* WIr2Zn2 (Cmmm): r2SCAN density of states at the Fermi level 0.39 per eV per atom
* ordered Ba0.75Sr0.25Cl2 (I4/mmm): r²SCAN+rVV10 electric field gradient (EFG) Vzz at strontium nuclei 0.011 ×10²¹ V/m², asymmetry parameter of the electric field gradient at Sr 0.00, magnitude of e²qQ/h at the Sr site 0.083 MHz, highest-frequency Sr NQR line 0.014 MHz, electric field gradient (EFG) Vzz at chlorine nuclei 0.91 ×10²¹ V/m², asymmetry parameter of the electric field gradient at Cl 0.17
* Cu2O(SeO3) (P213): r2SCAN constant-volume specific heat (Cv, 298 K) 0.503 J/(g K)
* orthorhombic CaVO3: r2SCAN volume per atom 10.6 Å3/atom
* AgAlSeS (Cc), (110) surface plane, Ag-terminated, with Se and Ag beneath, from the bulk band edges: HSE06 surface ionisation energy 6.24 eV
* KAgSn2I6 (R3): r²SCAN+rVV10 volume per atom 40.0 Å3/atom
* Ge3TeSe2 (P3m1), arsenic-for-germanium substitution (AsGe), 1b site (1/3, 2/3, 0.32): r²SCAN+rVV10 with HSE06 band edges (remark: further charges may be stable) trap level Et − Ev (+/−) 0.65 eV, trap depth Ec − Et (+/−) 0.05 eV
* chalcopyrite ZnGeP2 (I-42d), (101) surface, ending in half a plane of P over Zn, P and Ge: r2SCAN outward displacement of the outermost P atoms relative to the slab centre -0.28 Å
* Sr3GeSe4 (Pmm2): r²SCAN+rVV10 average atomic basin volume of strontium from Bader analysis 19.2 Å^3, average atomic basin volume of germanium from Bader analysis 22.4 Å^3, average atomic basin volume of selenium from Bader analysis 38.0 Å^3
* CaMg2Ti2O7 (Cmc2_1), 600 K: r2SCAN 50% quantile of the κL-weighted phonon frequency distribution 82 1/cm, 90% quantile of the κL-weighted phonon frequency distribution 298 1/cm
* LuGa(BO3)2 (R-3): HSE06 magnetization M 0.00 μB/atom
* Se-As glass (6 at.% As, balance Se): r2SCAN (remark: a learned potential made the glass) static relative permittivity 8.780
* FeIr3 (Pm-3m), at the lattice parameters of UIr3: r2SCAN elastic stiffness constant C12 80.87 GPa, elastic stiffness constant C44 102.2 GPa, largest on-site spin moment 3.560 μB, Hill-averaged Poisson ratio 0.223, speed of sound (longitudinal, polycrystalline) 3.756 km/s, polycrystalline transverse sound velocity 2.243 km/s
* Ag3NbSeTe3 (R3m): PBEsol density 6.026 g/cm3, mean distance to the closest neighbouring atom 2.598 Å, a-axis length 8.672 Å, c lattice constant 11.15 Å, average Ag-site bond length (6 nearest neighbors) 2.828 Å
* B1 PuTe, (110) surface plane, d_slab = 8.7 Å: PBEsol E_vac − EF 3.25 eV
* NbTa on amorphous HfSiO4: r²SCAN with HSE06 band edges (remark: a learned potential made the glass; doubtful) Schottky barrier Φp 4.65 eV
* amorphous Sb38Se62: r²SCAN+rVV10 (remark: a learned potential made the glass) harmonic specific heat at 500 K 0.259 J/(g K), harmonic specific heat at 600 K 0.260 J/(g K)
* La4Co3RuO12 (P-1): r²SCAN+U electric field gradient (EFG) Vzz at ruthenium nuclei 0.81 ×10²¹ V/m², asymmetry parameter of the electric field gradient at Ru 0.36, magnitude of e²qQ/h at the Ru site 9.04 MHz, highest-frequency Ru NQR line 2.65 MHz
* BaPd2SnSe4 (I-42m): r²SCAN+rVV10 tin 5p occupation number per atom 2.0, selenium 4p occupation number per atom 4.7, selenium 4p band centre (filled states only, Fermi level at zero) -3.60 eV
* Y6NiGe2 (P-62m): vdW-DF3-opt1 electronic DOS in a window of about ±0.2 eV centered on the Fermi energy 1.417 states/eV per atom
* Sb2Se2Te (C2/m): r²SCAN+D3(BJ) volume per atom 28.8 Å3/atom; vs lab value: Sb2Se2Te (R3m): volume = 28.79 Å³/atom (diffraction)
* Mg2RuGa3 (P6_3/mmc): r2SCAN CIE 1976 lightness 78, a* 0.00, colour coordinate b* 3, C* value in CIELAB color space 3
* Al on top of InGaP2(001): r²SCAN with HSE06 band edges (remark: this method failed a lab check: a barrier's change between two contacts on one III–V crystal; this method failed a lab check: a barrier's change between two nitrides or other such compounds on Si or Ge) Schottky barrier Φn 0.84 eV, Schottky barrier Φp 0.89 eV
* YCo3O6 (C2/m), O vacancy, site 8j at 0.23 0.33 0.69: HSE06 trap level Et − Ev (+/0) 1.50 eV, trap depth Ec − Et (+/0) 2.67 eV, trap level Et − Ev (0/−) 2.37 eV, trap depth Ec − Et (0/−) 1.80 eV, trap level Et − Ev (−/2−) 3.55 eV, trap depth Ec − Et (−/2−) 0.62 eV